Ca1 Pt2 Zn1 in R-3m, #166 by r²SCAN -> elastic constant (C11) 229 GPa, elastic constant (C12) 88.4 GPa, elastic constant (C13) 84.1 GPa, elastic constant (C33) 225 GPa, elastic constant (C44) 43.7 GPa, elastic constant (C14) 6.0 GPa
Al2 Bi3 K3 in Cmcm, #63 by r²SCAN+rVV10 -> formation energy -0.39 eV/atom
As2 Ba1 O8 V1 in C2/m, #12 by vdW-DF2 (remark: doubtful: it includes the strain energy of another functional's geometry) -> formation energy -2.04 eV/atom
In4 P2 Te3 in Imm2, #44 by r²SCAN+rVV10 -> bulk modulus 41 GPa
BaNd2ZnO5 in I4/mcm by r²SCAN -> volume 14.7 Å³/atom [experiment: volume 14.72 Å³/atom (diffraction)]
CaY2Rh9 in R-3m by r²SCAN -> states at the Fermi level 0.98 per eV per atom
F3 O3 Tl3 W1 in R3, #146 by r²SCAN -> electron mass (in the ab plane) 0.89 m_e, electron mass (along c) 0.74 m_e
K2Ag2TiSe4 in C222 by HSE06+BSE -> binding energy of the lowest direct exciton 0.441 eV
ikunolite (Bi4S3) in R-3m, P substituting for S (6-fold site), 1 in 12 by r²SCAN (remark: doubtful: it includes the strain energy of another functional's geometry) -> substitution energy 0.98 eV
YCuSn in P63mc, partner: sapphire(0001) by r²SCAN -> work of adhesion to sapphire(0001) by r2SCAN 1.62 J/m², wetting ratio with sapphire(0001) by r2SCAN 0.53
Mg1 Pt5 Te1 in P4/mmm, #123 by r²SCAN -> resistivity times mean free path along worst axis 58.9 ×10⁻¹⁶ Ω m²
La8GeSb5 in I-4 by r²SCAN+rVV10 -> electrons per atom (filled shells, La 5d) 2.2, band centre from the Fermi level (filled shells, La 5d) -2.05 eV, electrons per atom (filled shells, La 4f) 0.1, band centre from the Fermi level (filled shells, La 4f) -1.68 eV, electrons per atom (filled shells, Ge 4s) 1.4, band centre from the Fermi level (filled shells, Ge 4s) -7.80 eV